Compound  Symmetry  Case  Functional  Remark  Result  experimental value
trigonal HfZr<sub>4</sub>S<sub>3</sub>Se<sub>7</sub>  P3m1  +2% uniaxial strain along [11-20]  HSE06+D3(BJ)  -  calculated smallest direct gap 1.508 eV  -
triclinic C<sub>17</sub>H<sub>22</sub>B<sub>10</sub>  P-1  at 1 GPa  PBE0  -  calculated smallest direct gap 3.487 eV  -
cinnabar-type HgTe  -  -  M08-SO  -  calculated smallest direct gap 2.589 eV  HgTe (F-43m): band gap 0 eV (a semimetal, at an unstated temperature)
tetragonal YAlTa<sub>2</sub>O<sub>8</sub> (yttrium aluminum tantalum oxide)  I-4  -  hybrid DFT (HSE06)  -  calculated smallest direct gap 4.989 eV  -
SrBi2S4  R-3m  -  hybrid DFT (HSE06)  -  calculated smallest direct gap 1.759 eV  -
SrTiO3  R3c  -  hybrid DFT (HSE06)  -  calculated smallest direct gap 3.635 eV  SrTiO3 (Pm-3m): smallest direct gap 3.85 eV (spectroscopic ellipsometry at room temperature)
rhombohedral ZnHfO<sub>3</sub> (zinc hafnium oxide)  R3c  -  evGW@r2SCAN  -  calculated smallest direct gap 6.162 eV  -
rhombohedral TlLaSTe  R3m  on the lattice of KLaSTe  DFT-PBEsol  -  calculated smallest direct gap 2.064 eV  -
hexagonal KCdP (potassium cadmium phosphide)  P-6m2  -  HSE03  -  calculated smallest direct gap 0.842 eV  -
orthopyroxene MgGeO<sub>3</sub>  -  -  hybrid DFT (HSE06)  -  calculated smallest direct gap 5.030 eV; hole mass (harmonic mean over directions) 6.300 m_e  optical gap 5.68 eV (polycrystal, 295 K, diffuse reflectance)
Na4GaCl5  C2/m  -1% biaxial strain in the (001) plane  DFT (r2SCAN)  -  calculated smallest direct gap 4.194 eV  -
hexagonal MoS<sub>2</sub> (molybdenum sulfide)  P-6m2  -1.5% biaxial strain in the (0001) plane  non-SCC DFTB+LJ (tight binding)  -  calculated smallest direct gap 2.462 eV  -
LaBiIn2O6  Imm2  -  hybrid DFT (HSE06)  -  calculated smallest direct gap 4.125 eV  -
orthorhombic SiI<sub>3</sub>At  Pmn2<sub>1</sub>  at 2 GPa  HSE06+D3  -  calculated smallest direct gap 2.655 eV; hole mass (harmonic mean over directions) 0.779 m_e  -
TaRuFeAl  F-43m  -  hybrid DFT (HSE06)  -  calculated smallest direct gap 1.341 eV; hole mass (harmonic mean over directions) 0.430 m_e; shear modulus (Hill average) 164.1 GPa; Young's modulus (Hill average) 404.1 GPa; elastic constant C11 456.5 GPa; elastic constant C12 147.5 GPa  -
HP1-SiS<sub>2</sub>  -  +3.6% shear strain between [010] and [100]  evGW0@r2SCAN  -  calculated smallest direct gap 5.402 eV  -
tetragonal NaC (sodium carbide)  I4<sub>1</sub>/acd  -  DFT (LDA)  -  calculated smallest direct gap 3.325 eV  -
SrWO4  Cmc21  (110) surface, 11.2 Å film  HISS  doubtful: the cells may differ in a second way, such as a distortion that only some of them made, so their differences needn't come from the stated change  calculated smallest direct gap 5.457 eV  -
Na2ScSbS4  P2/m  -  MS0  -  calculated smallest direct gap 1.912 eV  -
trigonal Li<sub>2</sub>HfF<sub>6</sub> (lithium hafnium fluoride)  P-31m  -  GW (G0W0 from r2SCAN)  -  calculated smallest direct gap 12.26 eV  -
rhombohedral K<sub>2</sub>PbSnCl<sub>6</sub> (potassium lead tin chloride)  R3  -  HISS  -  calculated smallest direct gap 3.985 eV  -
orthorhombic GeH<sub>3</sub>Cl  Cmc2<sub>1</sub>  at 1 GPa  HSE06+D3  -  calculated smallest direct gap 6.185 eV  -
orthorhombic In<sub>3</sub>Al<sub>2</sub>B<sub>3</sub>P<sub>8</sub>  P222  -1% biaxial strain in the (010) plane  M08-HX  -  calculated smallest direct gap 3.030 eV  -
wurtzite BN  -  -  DD-r2SCANH  -  calculated smallest direct gap 10.97 eV  BN (hexagonal layered, P63/mmc): smallest direct gap 6.36 eV (film, 300 K, photocurrent excitation spectroscopy)
monoclinic RbSeO<sub>2</sub>F  P2<sub>1</sub>/m  +1.6% biaxial strain in the (001) plane  hybrid DFT (HSE06)  -  calculated smallest direct gap 5.250 eV; hole mass (harmonic mean over directions) 3.752 m_e; energy relative to the unstrained cell 0.944 meV/atom; mean in-plane stress, positive in tension 0.569 GPa  -
orthorhombic W<sub>3</sub>MoS<sub>8</sub> (tungsten molybdenum sulfide)  Imm2  at 8 GPa  hybrid DFT (HSE06)  -  calculated smallest direct gap 2.030 eV  Mo0.25W0.75S2 (alloy, P63/mmc): optical gap 1.9 eV (1 layer, reflectance contrast at room temperature)
Ag2ZnSiS4  I-4  -  r2SCANh  -  calculated smallest direct gap 2.924 eV  Ag2ZnSiS4 (Pc): optical gap 3.28 eV
monoclinic C<sub>11</sub>H<sub>7</sub>N  P2<sub>1</sub>  +2.25% biaxial strain in the (001) plane, other dimensions held  r2SCAN50  -  calculated smallest direct gap 5.856 eV  -
cubic CsGaH<sub>4</sub> (cesium gallium hydride)  F-43m  -  r2SCAN+D3(BJ)  -  calculated smallest direct gap 5.088 eV  -
tetragonal MgYNS  P4/mmm  -  r2SCANh  -  calculated smallest direct gap 2.005 eV  -
orthorhombic Al<sub>3</sub>P<sub>2</sub>As  Pmn2<sub>1</sub>  -  SOGGA11-X  -  calculated smallest direct gap 3.791 eV  -
orthorhombic HfSiGe<sub>2</sub>O<sub>8</sub>  Cmmm  -  r2SCAN0  -  calculated smallest direct gap 5.494 eV  -